[r2SCAN+U] radium manganese tantalum oxide Ra2MnTaO6 (space group No. 139): mean atomic volume = 14.2 Å^3/atom
[DFT (PBEsol)] ScNi4In intermetallic (space group No. 216): mean atomic volume = 13.1 Å^3/atom
[DFT (r2SCAN)] magnesium scandium zirconium nitride MgSc2Zr3N6 (space group No. 12): mean atomic volume = 11.6 Å^3/atom
[DFT (r2SCAN)] barium hafnium tungsten oxide BaHfWO6 (space group No. 2): mean atomic volume = 15.3 Å^3/atom
[DFT (r2SCAN)] Ag3Au3In2 intermetallic (space group No. 47): mean atomic volume = 18.4 Å^3/atom
[DFT (r2SCAN)] rubidium sodium copper fluoride RbNaCu2F8 (space group No. 82): mean atomic volume = 13.5 Å^3/atom
[MEAM (force field)] CsCl-type PdCu: mean atomic volume = 12.7 Å^3/atom; vs experiment: volume 13.34 Å³/atom (diffraction)
[DFT (PBEsol)] In2SbBi (space group I-42d): mean atomic volume = 36.3 Å^3/atom
[DFT (r2SCAN)] LaNiZn intermetallic (space group No. 12): mean atomic volume = 19.9 Å^3/atom
[r2SCAN+rVV10] Ag2SnTeS2 (space group Pna21), no spin: mean atomic volume = 26.2 Å^3/atom
[r2SCAN+rVV10] TeSeO4 (space group Pbam): mean atomic volume = 14.8 Å^3/atom; vs experiment: TeSeO4 (P1): volume 15.14 Å³/atom (diffraction)
[r2SCAN+rVV10] SnSb2Te3 (space group No. 164): mean atomic volume = 31.9 Å^3/atom